Computed values

ReCa2LiN4 (space group P21/m) was studied in r²SCAN shifted to the HSE06 gap, where its refractive index at 589 nm (along b) equals 2.49, its refractive index at 589 nm (at 3° from c) equals 2.52 and its refractive index at 589 nm (nearly perpendicular to the bc plane) equals 2.59.
Within r2SCAN, PtIr2Nb3 (space group P4/mmm) is found to have a shear modulus of 111 GPa, a Young's modulus of 291 GPa, a Poisson ratio of 0.32, a density of 14.9 g/cm³, a hydrostatic bulk modulus of 264 GPa and a universal anisotropy index of 1.1.
Holes in C4H6N11NaO2 (space group C2/c) was studied in HSE06 + spin-orbit coupling, where its Seebeck coefficient at 600 K (doping 1e+18 per cm³) equals 701 μV/K, its Seebeck coefficient at 600 K (doping 1e+19 per cm³) equals 502 μV/K, its Seebeck coefficient at 600 K (doping 1e+20 per cm³) equals 305 μV/K and its Seebeck coefficient at 600 K (doping 1e+21 per cm³) equals 112 μV/K.
Ru4HgCdP2 (space group C2/m) (m/n superlattice, m = 2, n = 2) was studied in BEEF-vdW, where its density of states within about 0.4 eV of the Fermi level equals 0.689 states/eV per atom.
LiYSSe (space group Cmm2) was studied in HSE06, where its volume equals 22.5 Å³ per atom.
Ga3Zn3Sc2 (space group Pmmm) was studied in r2SCAN, where its shear modulus equals 61.7 GPa, its Young's modulus equals 150 GPa, its Poisson ratio equals 0.22, its density equals 6.25 g/cm³, its hydrostatic bulk modulus equals 88.9 GPa and its universal anisotropy index equals 0.13.
ReNa3O5 (space group P3121) was studied in r2SCAN, where its volume equals 13.1 Å³ per atom. Experimentally, ReNa3O5 (P31) has a volume of 13.39 Å³/atom (diffraction).
Ti4ON3 (space group Pm-3m) (T = 600 K) was studied in r2SCAN, where its cubic forces at classical thermal displacements percent of harmonic equals 19, its four phonon percent of heat carrying phonons scattering equals 40 and its tunnelling percent of conductivity equals 2.
Within r²SCAN with HSE06 band edges, Mg on La's site in pyrochlore La2Hf2O7 (space group Fd-3m) is found to have an emission width at 300 K (electron capture at charge 0) of 0.68 eV.
Within r2SCAN, TbAl2Si2 (space group P-3m1) is found to have a density of 4.46 g/cm³, an energy above competing phases of -9 meV/atom and a states at Fermi level of 0.31 per eV per atom.
Within r²SCAN+rVV10, CrNaP2Se6 (space group C2) is found to have a formation energy of -0.56 eV per atom.
Within r2SCAN, NaLiSnF6 (space group P-31c) is found to have an energy above hull of 17 meV/atom, a cohesive energy of 4.19 eV/atom, a density of 3.76 g/cm³ and a formation energy with spin-orbit coupling of -2.945 eV/atom.
Within PET-OMat-S (machine-learned potential), Mg4Nb2PdAu5 (space group I4/mmm) is found to have a formation energy of -0.44 eV per atom.
Within PBEsol, BiIr2Ti2Sb (space group P-4m2) (remark: doubtful) is found to have a mean electronic relative permittivity of 19.75 and a long-wavelength refractive index (mean over directions) of 4.444.
Within r²SCAN + spin-orbit coupling, holes in rhombohedral Bi2Se3 (space group R-3m) (remark: The undoped crystal's own electrons and holes change the coefficient by 10 μV/K or more up to 10¹⁸ per cm³ at 300 K, up to 10¹⁹ at 600 K and up to 10²⁰ at 900 K, and the second set's often at heavier doping and lower temperature too. Those values, of which some even have their sign reversed, hang on the gap, and on giving electrons and holes the same relaxation time. r2SCAN usually makes a gap too narrow. HSE06 gives these bands a gap of 0.09 eV) is found to have a Seebeck coefficient at 900 K (doping 1e+20 per cm³) of 246 μV/K and a Seebeck coefficient at 900 K (doping 1e+21 per cm³) of 145 μV/K.
Within r2SCAN, Ga5Au2Mg12 (space group C2/m) is found to have a resistivity times mean free path along worst axis of 27.4 ×10⁻¹⁶ Ω m².